Calculated properties

## bct In
r2SCAN with the coupling to phonons results
r2SCAN electronic specific heat coefficient γ, including any spin-orbit correction: 1.99 mJ/(mol K²)
observed: Sommerfeld coefficient = 1.672 mJ/(mol K²)

## Ca2Ni3Si2 (space group Pmma)
DFT-r2SCAN results
convex hull distance ΔE$_{hull}$: 8 meV per atom
atomization energy per atom: 4.48 eV per atom
electronic density of states at the Fermi level N(E$_{F}$): 0.58 per eV per atom
unrenormalised electronic heat capacity coefficient: 9.52 mJ/(mol K²)
calculated density: 4.31 g/cm^3

## YCu$_{2}$ (space group Imma)
DFT-r2SCAN results
superconducting gap parameter Δ: 0.11 meV
London penetration length: 56 nm
SC coherence length (ξ): 550 nm
Sommerfeld constant γ including the electron-phonon factor (1 + λ): 6.6 mJ/(K² mol of formula units)
total DOS at the Fermi level (both spins): 0.62 per eV per atom
plasma frequency: 4.3 eV
observed: Sommerfeld coefficient = 6.69 mJ/(mol K²) (polycrystal, heat capacity fit)

## cotunnite SrF$_{2}$
r2SCAN, harmonic, at constant volume results
harmonic heat capacity C$_{V}$ at 298 K (r2SCAN): 67.8 J/(mol K)
observed: SrF2 (Fm-3m): heat capacity = 69.9 J/(mol K) (295 K)

## SrPdAgSn$_{2}$ (space group I$\bar{4}$m2)
DFT-r2SCAN results
convex hull distance ΔE$_{hull}$: 44 meV per atom
atomization energy per atom: 3.59 eV per atom
electronic density of states at the Fermi level N(E$_{F}$): 0.44 per eV per atom
unrenormalised electronic heat capacity coefficient: 5.25 mJ/(mol K²)
calculated density: 7.25 g/cm^3
ΔH$_{f}$ (incl. SOC): -0.527 eV per atom

## brookite TiO$_{2}$
DFT-r2SCAN results
mean atomic volume V$_{at}$ (T = 300 K): 10.83 A^3/atom
density ρ at room temperature: 4.08 g/cm^3
bulk modulus without zero-point or thermal effects: 216 GPa
bulk modulus K at T = 0 K: 210 GPa
bulk modulus K at room temperature: 207 GPa
C$_{p}$(300 K): 56.1 J/(mol K)
observed: volume = 10.72 Å³/atom (diffraction), density = 4170 kg/m³, or 4.17 g/cm³ (brookite), heat capacity = 53.7 J/(mol K) (brookite, 292 to 322 K); TiO2 (tetragonal): bulk modulus = 206 GPa (polycrystal, 293 K)

## Ti5V (space group P-62m)
PBEsol+DMFT results
γ: 30.858 mJ/(mol K²)

## ordered RuGe$_{0.5}$Si$_{0.5}$ (space group Fm$\bar{3}$m)
PBEsol+DMFT results
γ: 0.836 mJ/(mol K²)

## Nb$_{2}$S$_{9}$ (space group P$\bar{1}$)
r2SCAN+rVV10 results
heat capacity at constant volume (50 K): 50 J/(mol K)
heat capacity at constant volume (100 K): 118 J/(mol K)
heat capacity at constant volume (200 K): 202 J/(mol K)
heat capacity at constant volume (298 K): 235 J/(mol K)
heat capacity at constant volume (600 K): 264 J/(mol K)
heat capacity at constant volume (1000 K): 271 J/(mol K)

## GeAs (space group R$\bar{3}$m)
r2SCAN+rVV10 results
convex hull distance ΔE$_{hull}$: 31 meV per atom
atomization energy per atom: 3.59 eV per atom
electronic density of states at the Fermi level N(E$_{F}$): 0.04 per eV per atom
unrenormalised electronic heat capacity coefficient: 0.20 mJ/(mol K²)
calculated density: 5.09 g/cm^3
observed: GeAs (tetragonal high-pressure phase (distorted NaCl), quenched, I4mm): density = 6.1 g/cm³ (X-ray density)

## Hf3Ru5B2 (space group P4/mbm)
DFT-r2SCAN results
convex hull distance ΔE$_{hull}$: 0.0 meV per atom
atomization energy per atom: 7.03 eV per atom
electronic density of states at the Fermi level N(E$_{F}$): 0.59 per eV per atom
unrenormalised electronic heat capacity coefficient: 13.8 mJ/(mol K²)
calculated density: 12.7 g/cm^3
ΔH$_{f}$ (incl. SOC): -0.735 eV per atom

## WIr3Co2, (110) film, about 8 Å thick (on the ordered crystal's own axes), with Ru for the outermost Co
PBEsol+DMFT results
γ: 28.836 mJ/(mol K²)

## U$_{2}$Co$_{2}$Al (space group P4/mbm)
DFT-r2SCAN results
convex hull distance ΔE$_{hull}$: 118 meV per atom
atomization energy per atom: 4.94 eV per atom
electronic density of states at the Fermi level N(E$_{F}$): 0.82 per eV per atom
unrenormalised electronic heat capacity coefficient: 9.70 mJ/(mol K²)
calculated density: 12 g/cm^3
ΔH$_{f}$ (incl. SOC): -0.219 eV per atom
observed: density = 11.85 g/cm³ (U3Si2 type, X-ray density)

## MgCo$_{5}$ (space group P$\bar{6}$2m)
PBEsol+DMFT results
γ: 90.06 mJ/(mol K²)

## Rh$_{14}$ZnAl (space group P4/mmm)
DFT-r2SCAN results
convex hull distance ΔE$_{hull}$: 48 meV per atom
atomization energy per atom: 5.24 eV per atom
electronic density of states at the Fermi level N(E$_{F}$): 0.96 per eV per atom
unrenormalised electronic heat capacity coefficient: 36.2 mJ/(mol K²)
calculated density: 11.61 g/cm^3

## ordered Ba$_{0.5}$Ca$_{0.5}$Au (space group P6$_{3}$/mmc)
DFT-r2SCAN results
convex hull distance ΔE$_{hull}$: 77 meV per atom
atomization energy per atom: 3.49 eV per atom
electronic density of states at the Fermi level N(E$_{F}$): 0.40 per eV per atom
unrenormalised electronic heat capacity coefficient: 1.88 mJ/(mol K²)
calculated density: 7.86 g/cm^3
ΔH$_{f}$ (incl. SOC): -0.735 eV per atom

## Y$_{5}$GeSe$_{4}$ (space group Immm)
DFT-r2SCAN results
convex hull distance ΔE$_{hull}$: 19 meV per atom
atomization energy per atom: 5.35 eV per atom
electronic density of states at the Fermi level N(E$_{F}$): 0.38 per eV per atom
unrenormalised electronic heat capacity coefficient: 8.9 mJ/(mol K²)
calculated density: 5.69 g/cm^3

## Sc8Ag (space group I4/mmm)
DFT-r2SCAN results
convex hull distance ΔE$_{hull}$: 95 meV per atom
atomization energy per atom: 3.87 eV per atom
electronic density of states at the Fermi level N(E$_{F}$): 1.03 per eV per atom
unrenormalised electronic heat capacity coefficient: 21.96 mJ/(mol K²)
calculated density: 3.63 g/cm^3

## amorphous Al41La30Y21Hf8 oxide
r2SCAN+rVV10 results
remark: a learned potential made the glass
lattice vibrational entropy at room temperature: 2.39 k_B per atom
ZPE: 69.6 meV per atom

## Zr3GeB (space group Cmcm)
DFT-r2SCAN results
convex hull distance ΔE$_{hull}$: 85 meV per atom
atomization energy per atom: 6.15 eV per atom
electronic density of states at the Fermi level N(E$_{F}$): 0.63 per eV per atom
unrenormalised electronic heat capacity coefficient: 7.40 mJ/(mol K²)
calculated density: 6.48 g/cm^3

## Ca6In5Sn (space group Cmmm)
DFT-r2SCAN results
convex hull distance ΔE$_{hull}$: 36 meV per atom
atomization energy per atom: 2.91 eV per atom
electronic density of states at the Fermi level N(E$_{F}$): 0.45 per eV per atom
unrenormalised electronic heat capacity coefficient: 12.6 mJ/(mol K²)
calculated density: 4.57 g/cm^3
ΔH$_{f}$ (incl. SOC): -0.601 eV per atom

## ordered RuSb$_{1.5}$P$_{0.5}$ (space group Pm)
DFT-r2SCAN results
heat capacity at constant volume (50 K): 16.5 J/(mol K)
heat capacity at constant volume (100 K): 42.9 J/(mol K)
heat capacity at constant volume (200 K): 63.3 J/(mol K)
heat capacity at constant volume (298 K): 69.3 J/(mol K)
heat capacity at constant volume (600 K): 73.5 J/(mol K)
heat capacity at constant volume (1000 K): 74.4 J/(mol K)

## BaAg$_{2}$GeSe$_{3}$S (space group P1)
r2SCAN+rVV10 results
heat capacity at constant volume (50 K): 92.8 J/(mol K)
heat capacity at constant volume (100 K): 145.6 J/(mol K)
heat capacity at constant volume (200 K): 180.0 J/(mol K)
heat capacity at constant volume (298 K): 190.4 J/(mol K)
heat capacity at constant volume (600 K): 196.8 J/(mol K)
heat capacity at constant volume (1000 K): 198.4 J/(mol K)

## YPtP (space group P$\bar{6}$m2)
DFT-r2SCAN results
convex hull distance ΔE$_{hull}$: 0.0 meV per atom
atomization energy per atom: 5.91 eV per atom
electronic density of states at the Fermi level N(E$_{F}$): 0.36 per eV per atom
unrenormalised electronic heat capacity coefficient: 2.52 mJ/(mol K²)
calculated density: 9.16 g/cm^3
ΔH$_{f}$ (incl. SOC): -1.507 eV per atom